Calculations on cubic SrN$_2$O$_6$(110)/cubic Ca$_2$Nb$_2$O$_7$(110) with r2SCAN+rVV10 yield a work of separation of 0.728 J/m², a shortest distance across of 2.34 Å and an interface dipole of 0.547 eV.
Calculations on orthorhombic ZnMnCrS$_4$ (Imma, orthorhombic) with r2SCAN meta-GGA yield an elastic constant (C11) of 144 GPa, an elastic constant (C12) of 45.5 GPa, an elastic constant (C13) of 77.0 GPa, an elastic constant (C22) of 149 GPa, an elastic constant (C23) of 78.0 GPa and an elastic constant (C33) of 110 GPa.
Calculations on shandite-type Co$_3$In$_2$S$_2$ with r2SCAN meta-GGA yield a rms displacement along one axis at 0 K (Co) of 0.041 Å, a rms displacement along one axis at 0 K (In) of 0.042 Å and a rms displacement along one axis at 0 K (S) of 0.046 Å.
With HSE06 hybrid DFT, we obtain for the monoclinic Zn$_3$Te$_2$Se(010) surface (Cc, monoclinic) (terminated by Zn$_2$TeSe over Zn, from the bulk band edges) a surface ionization energy of 5.75 eV.
Calculations on tetragonal CaPtAl (P4/nmm, tetragonal) with OFR2 yield a volume of 20.6 Å³/atom. Measurements on CaPtAl (Pnma) find a volume of 19.82 Å³/atom (293 K, diffraction).
With r2SCAN meta-GGA, we obtain for rhombohedral NbNi (R-3m, rhombohedral) a shear modulus of 102 GPa and a Young's modulus of 264 GPa. Experimentally, NbNi (amorphous) has a Young's modulus of 129 GPa.
With r2SCAN meta-GGA, we obtain for monoclinic K$_2$MgZrMo$_4$O$_{16}$ (C2/m, monoclinic) a distance to the next valence band of 0.11 eV.
With r2SCAN meta-GGA, we obtain for trigonal LaAl$_2$Si$_2$ (P-3m1, trigonal) a nearest neighbours (Al–Si) of 2.52 Å and a nearest neighbours (La–Si) of 3.11 Å.